Computed values

r2SCAN+rVV10 gives Cs$_{2}$PdBr$_{2}$F$_{4}$ [#139] an electron density of states mass of 0.99 m_e, an effective density of conduction states at 300 K of 2.5e+19 per cm³, a distance to the next conduction band of 1.18 eV, a hole mass of 1.9 m_e, a hole density of states mass of 6.8 m_e and an effective density of valence states at 300 K of 4.5e+20 per cm³. Eliashberg theory (on r2SCAN's linear response, with PBEsol's spin-orbit correction) predicts that Pt$_{3}$B$_{2}$ [#167] has a Sommerfeld coefficient γ in r2SCAN, with any correction for spin-orbit coupling of 1.92 mJ/(mol K²), a superconducting temperature by anisotropic Eliashberg theory in r2SCAN, with any correction for spin-orbit coupling of 0.0 K, an electron-phonon coupling λ of 0.23, a superconducting temperature by isotropic Eliashberg theory of 0.0 K, a product of λ and the phonons' mean square energy in r2SCAN, with any correction for spin-orbit coupling of 193 meV² and a logarithmic mean energy of the phonons that couple in r2SCAN, with any correction for spin-orbit coupling of 15.2 meV. HSEsol gives Hf$_{2}$Co$_{2}$In(100) surface [#127] (7.1 Å thin film) a calculated band gap of 0.00 eV. PET-OMat-S (machine-learned potential) gives WFeNi$_{6}$ [#123] a formation energy of -0.04 eV/atom. DFT (PBEsol) predicts that Mg$_{2}$GeO$_{4}$ [#74] (8 GPa) has a calculated smallest direct gap of 3.210 eV. Measurements on Mg2GeO4 (spinel, Fd-3m) find an optical gap of 5.1 eV (film, spectroscopic ellipsometry). r2SCAN+rVV10 gives ZrNi$_{3}$(10$\bar{1}$1)/ScAlN$_{2}$(010) [wurtzite (10-10)] (remark: this method failed a lab check: work of separation) a work of separation of 2.96 J/m². r2SCAN+rVV10 gives neutral V$_{\mathrm{S}}$ in TiS$_{2}$ [#166] (sulfur chemical potential at its upper limit) a unrelaxed formation energy of 3.21 eV and a change of net moment of 0.0 μB. DFT (r2SCAN) gives Sr2Ag3Al5 [Ibam] a plasma frequency of 4.14 eV, a rms Fermi velocity of 5.73 ×10⁵ m/s, a resistivity times mean free path of 17.7 ×10⁻¹⁶ Ω m², a lowest plasma frequency of 4.09 eV, a highest plasma frequency of 4.17 eV and a resistivity times mean free path along best axis of 16.6 ×10⁻¹⁶ Ω m². hybrid DFT (HSE06) predicts that NbV$_{2}$Al [#225] has a calculated band gap of 1.26 eV. DFT (r2SCAN) predicts that FePt$_{2}$Cu$_{3}$ [#70] has a magnetisation of 0.52 T and a spin polarisation at Fermi level of -38 %. r2SCAN+rVV10 predicts that Sr8P5Se [I-4] has a reflectance (450 nm) of 35 %, a reflectance (550 nm) of 24 %, a reflectance (633 nm) of 20 % and a reflectance (650 nm) of 19 %. DFT (r2SCAN) predicts that CuZn$_{2}$Ga$_{8}$ [#123] has a resistivity times mean free path along worst axis of 9.18 ×10⁻¹⁶ Ω m². DFT (r2SCAN) predicts that Cu3Au-type Mg$_{3}$In has a shear modulus of 23.7 GPa, a Young's modulus of 60.4 GPa, a Poisson ratio of 0.27, a density of 3.51 g/cm³, a hydrostatic bulk modulus of 44.6 GPa and a universal anisotropy index of 0.00. r2SCAN+rVV10 shifted to the HSE06 gap gives C$_{12}$H$_{22}$N$_{6}$O$_{10}$ [#2] an onset of direct absorption at 1 per μm of 4.72 eV, a calculated onset above band gap of 0.47 eV, an onset of direct absorption at 10 per μm of 5.53 eV, a direct absorption at 589 nm of 0.00 per μm and an efficiency of an ideal solar cell 0.5 μm thick by direct absorption of 0.0 %. r2SCAN+rVV10 gives Ba$_{4}$SbAsO [#63] an electrons per atom (filled shells, As 4s) of 1.8, a band centre from the valence band top (filled shells, As 4s) of -8.89 eV, an electrons per atom (filled shells, As 4p) of 4.8, a band centre from the valence band top (filled shells, As 4p) of -0.90 eV, an electrons per atom (filled shells, O 2p) of 5.3 and a band centre from the valence band top (filled shells, O 2p) of -2.79 eV. DFT (r2SCAN) predicts that MnV$_{2}$Se$_{4}$ [#12] (600 K) has a median free path (heat carriers) of 9.3 nm, a median speed (heat carriers) of 2.4 km/s and a median lifetime (heat carriers) of 3.9 ps. r2SCAN+rVV10 gives Ba$_{6}$OSe$_{3}$S$_{2}$ [#12] (remark: has imaginary modes) a most imaginary phonon frequency of -88 cm-1, a highest phonon frequency of 264 cm-1 and a highest longitudinal phonon frequency at gamma of 264 cm-1. hybrid DFT (HSE06) predicts that Y$_{13}$Ir$_{3}$O$_{24}$ [#148] has a calculated band gap of 4.03 eV. r2SCAN+U predicts that Na$_{3}$NpBr$_{6}$ [#14] has a site moments (Np) of 3.77 μB. DFT (r2SCAN) predicts that YAg6Al4 [P-6m2] has a width of hyperbolic range of 0.00 eV and a mean interband ε2 from 800 to 2500 nm of 40. DFT (r2SCAN) gives Nb$_{6}$WRh [#200] a colour CIELAB (L*) of 85, a colour CIELAB (a*) of 0.00, a colour CIELAB (b*) of 3 and a colour CIELAB (C*) of 3. r2SCAN with HSE06 band edges predicts that interstitial H in Zn2Ge2As3P [C2] (in the growth that favours it most) has a formation energy with Fermi level in mid gap of 1.74 eV. r2SCAN with HSE06 band edges predicts that Sb vacancy in SrMgSbF [P4/nmm] has a zero phonon line (hole capture at charge 0) of 1.46 eV, a relaxation energy (hole capture at charge 0) of 0.37 eV, a mean phonon energy (hole capture at charge 0) of 25 meV, a lower bound on the Huang Rhys factor (hole capture at charge 0) of 14.8, a classical barrier to nonradiative capture (hole capture at charge 0) of 0.79 eV and an emission peak if radiative (hole capture at charge 0) of 1.09 eV. DFT (PBEsol) predicts that GeO$_{2}$ [#61] has a volume of 9.8 Å³/atom. As measured, GeO2 (P42/mnm) has a volume of 9.20 Å³/atom (diffraction).